Calculated properties

Q: What does r2SCAN give for WMg2AgO6 (space group P1)?
A: The density-of-states mass of conduction electrons is 2.4 m_0, the effective density of states in the conduction band at 300 K is 9.6e+19 per cm³, the E(next same-spin CB) − E(lowest CB) is 2.56 eV, the energy distance to the bottom of the conduction band of opposite spin is 2.53 eV, the hole effective mass m_p* is 2.1 m_0 and the hole DOS effective mass is 1.7 m_0.

Q: What does r2SCAN give for a neutral V_{In} center in InAuEu (space group Pnma) (in the indium-rich limit)?
A: The unrelaxed defect formation energy is 1.76 eV and the ΔM_tot is 0.2 μ_B.

Task: estimate the r2SCAN+rVV10 with HSE06 band edges result for a H_{i} center in BeCd4Se5 (space group I-4) (under the most favorable growth conditions for the defect).
Answer: E_f(q = +1, E_F = E_VBM) 0.68 eV and E_f(q = -1, E_F = E_VBM) 3.79 eV

Task: estimate the r2SCAN result for Ni7Cr3 (space group C2/m).
Answer: formation energy per atom 0.0 eV per atom

Task: estimate the BEEF-vdW result for Sr5SeS3Te (space group Cm) (remark: doubtful).
Answer: electron band mass 0.43 m_0

Task: estimate the r2SCAN+D3(BJ) result for an ultrathin sheet of PtHf2S3Se3 (space group Cm) (thickness 1 layer).
Answer: hole effective mass (harmonic mean over directions) 0.291 m_0

As measured, unstrained BaSi2 (P-3m1) has a volume of 25.20 Å³/atom (diffraction).
Q: What does HSE06 give for barium disilicide (space group P4_332) (+2% (111) biaxial strain)?
A: The volume is 26 Å³ per atom.

Task: estimate the r2SCAN result for Zn2MoHf2 (space group Cmmm).
Answer: average interband dielectric loss factor ε″ over the 800–2500 nm band 29

Q: What does r2SCAN give for TaScGe (space group I4/mmm)?
A: The worst-axis resistivity scaling figure of merit ρ_0 × λ is 35.3 ×10⁻¹⁶ Ω m².

Task: estimate the r2SCAN result for Sc5As4Te (space group Immm) (remark: metallic, and in good metals electrons carry most of the heat).
Answer: Pugh's ratio B/G 1.47, longitudinal speed of sound 5.71 km/s, transverse sound velocity 3.41 km/s, Debye sound velocity v_D 3.77 km/s, Debye characteristic temperature 404 K and minimum phonon thermal conductivity 0.90 W/mK

Q: What does r2SCAN give for Ni2HoSi2 (space group I4/mmm)?
A: The elastic modulus c11 is 255 GPa, the elastic modulus c12 is 76.9 GPa, the elastic modulus c13 is 110 GPa, the elastic modulus c33 is 245 GPa, the elastic modulus c44 is 91.5 GPa and the elastic modulus c66 is 60.6 GPa.

Task: estimate the PET-MAD-S 1.6 (machine-learned potential) result for In5RhSc (space group P4/mmm) (uniaxial [100] strain of -0.5%).
Answer: volume 22 Å³ per atom